First-principles data

I41/amd Sn(110) on I41md TaP(001), fit 4 | r2SCAN+rVV10 | minimum interfacial distance 2.92 Å | CPD -0.319 eV
Nb2MnCo3 (R-3m) | r²SCAN | atomic volume 13.2 A^3/atom
C4H14I6N2Pb (P21/c) | r2SCAN+rVV10 | nearest-neighbour N–H distance 1.03 Å | nearest-neighbour H–C distance 1.09 Å | nearest-neighbour C–I distance 2.15 Å | nearest-neighbour H–I distance 2.53 Å | nearest-neighbour Pb–I distance 3.19 Å
SnTl2Br6 (I4/m), 119Sn Mössbauer spectrum | r2SCAN+rVV10 | tin isomer shift referenced to SnO2 or CaSnO3 1.05 mm/s | quadrupolar splitting for Sn -0.16 mm/s | EFG tensor eigenvalue Vzz for Sn 1.96 ×10²¹ V/m² | ηQ(Sn) 0.00
Zn6VO16P3(1-11) surface (P1) | r²SCAN | surface formation energy 0.64 J m⁻²
CoNi3Cu2 (P3m1), +2.4% uniaxial strain along [11-20] | r²SCAN | density of states within about 0.2 eV of the Fermi energy 0.871 states/eV per atom | spin polarisation of the electronic states near the Fermi level -65.00 % | largest local magnetic moment (spin contribution) 1.927 μB
Sn3Li14Rb2O14 (Immm) | r²SCAN | energy spacing of the two uppermost valence bands 0.00 eV
TbV4Fe8 (I4/mmm), (110) surface, ending in 2 Fe over 2 V | r²SCAN | workfunction 4.12 eV
Ge2Sb2Te5(0001)/rhombohedral Ga2O3(0001) interface | r2SCAN+rVV10 with HSE06 band edges | valence band offset Ev(Ge2Sb2Te5) − Ev(Ga2O3) 2.20 eV | conduction band offset Ec(Ge2Sb2Te5) − Ec(Ga2O3) -2.10 eV
SnZrTe4 (Cmc21) | r2SCAN+rVV10 | stiffness coefficient c44 12.9 GPa | stiffness coefficient c55 19.0 GPa | stiffness coefficient c66 14.9 GPa
SnSe(111) [Cmcm]/Sr2SnS4(010) stack | r2SCAN+rVV10 | separation work 0.64 J m⁻² | minimum interfacial distance 2.63 Å | interface dipole 0.82 eV
BaV2SbO8 (P-3) | r2SCAN+U | B/G 1.24 | longitudinal wave velocity 3.76 km/s | transverse wave speed cT 2.35 km/s | average sound speed v_avg 2.59 km/s | Debye characteristic temperature 309 K | minimum lattice thermal conductivity κ_min 0.76 W m-1 K-1
Tl2NiCl3F (Immm) | r2SCAN+U | E_above_hull 30 meV/atom | ρ_calc 5.95 g/cm³ | SOC-corrected formation energy -1.308 eV per atom
silver indium selenide (Pmn21) | HSE | density of states within about 0.4 eV of the Fermi energy 0.036 states/eV per atom
ZnAuY2 (P4/mmm), neutral Y-on-Zn antisite, 32-atom supercell, elemental reference states | MS-PBEl (remark: doubtful: it includes the strain energy of another functional's geometry) | E_f 2.42 eV
Rb3HClF (P21/m) | r2SCAN+rVV10 | E_above_hull 28 meV/atom | cohesive energy (E_coh) 2.97 eV per atom | ρ_calc 3.08 g/cm³
Ca3Sr3As4P2 (P-62m) | r²SCAN | formation energy per atom -1.27 eV per atom
Sc2O2Se (P63/mmc) | HSE | calculated minimum direct band gap 2.81 eV | calculated band gap including spin-orbit coupling 2.03 eV
HgSrRb2Cl6 (P21/c) | r2SCAN+rVV10 | E_above_hull 42 meV/atom | cohesive energy (E_coh) 3.27 eV per atom | ρ_calc 3.69 g/cm³ | SOC-corrected formation energy -2.039 eV per atom
ReTiSSe3 (P3m1) | HSE06+D3(BJ) | net magnetization 0.15 Bohr magnetons per atom
Be2MgSe3 (Cc) | the study of doping limits (r2SCAN+rVV10, against HSE06's band edges) | depth of the n-type pinning level below the bottom of the conduction band 0.45 eV
Nb3Ge(111)/YOF(0001) stack | r2SCAN+rVV10 | minimum interfacial distance 2.21 Å | interface dipole 0.81 eV
Ag2SeF6 (C2/m) | r²SCAN | bulk modulus (K) 28.6 GPa
MnLiNa2Cl6 (P1) | r2SCAN+U | E_above_hull 32 meV/atom | ρ_calc 2.36 g/cm³
La2CoTiO6 (P21/c) | HSE | largest absolute integrated magnetization in any Co atomic sphere 2.62 μB; vs experiment: ordered moment = 2.88 μB (for Co, 1.5 K, neutron powder diffraction)
Pb10O13B3I3 (Cc) | r²SCAN | density-of-states mass of conduction electrons 0.49 m₀ | effective density of states for electrons at room temperature 8.7e+18 cm⁻³ | energy separation between the two lowest conduction bands 0.37 eV | hole eff. mass 7.1 m₀ | hole density-of-states effective mass 7.9 m₀ | effective density of states for holes at room temperature 5.6e+20 cm⁻³
Ga2Ir (Cmcm), holes | r2SCAN + SOC (remark: The undoped crystal's own electrons and holes change the coefficient by 10 μV/K or more up to 10²¹ per cm³ at 300 K, up to 10²¹ at 600 K and up to 10²¹ at 900 K, and the second set's often at heavier doping and lower temperature too. Those values hang on the overlap, and on giving electrons and holes the same relaxation time. HSE06 gives these bands no gap) | peak thermoelectric power factor per relaxation time at room temperature 0.029 ×10¹⁰ W/(m K² s) | peak thermoelectric power factor per relaxation time at 600 K 0.19 ×10¹⁰ W/(m K² s) | peak thermoelectric power factor per relaxation time at 900 K 0.61 ×10¹⁰ W/(m K² s)
P63/mmc WS2(0001) on Pbcm PbO(100) | r2SCAN+rVV10 | separation work 0.344 J m⁻² | minimum interfacial distance 3.57 Å | interface dipole 0.227 eV
Y2TeO6 (P21/c) | r²SCAN | EFG tensor eigenvalue Vzz for Y 9.88 ×10²¹ V/m² | ηQ(Y) 0.57 | EFG tensor eigenvalue Vzz for Te 6.84 ×10²¹ V/m² | ηQ(Te) 0.25
WTaB2 (Amm2) | r²SCAN | n(Ta 5d) per atom summed over filled states 4.0 | centre of gravity of the occupied Ta 5d states with respect to the Fermi energy -4.12 eV | n(W 5d) per atom summed over filled states 4.9 | centre of gravity of the occupied W 5d states with respect to the Fermi energy -4.03 eV | n(B 2p) per atom summed over filled states 2.5 | centre of gravity of the occupied B 2p states with respect to the Fermi energy -5.69 eV
VTi2N3 (P2/c) | r²SCAN | elastic shear modulus 188 GPa | modulus of elasticity 460 GPa
NaSbTe2 (P4mm) | GGA-PBEsol | lowest optical phonon frequency at Γ (imaginary shown as negative) -57.88 cm⁻¹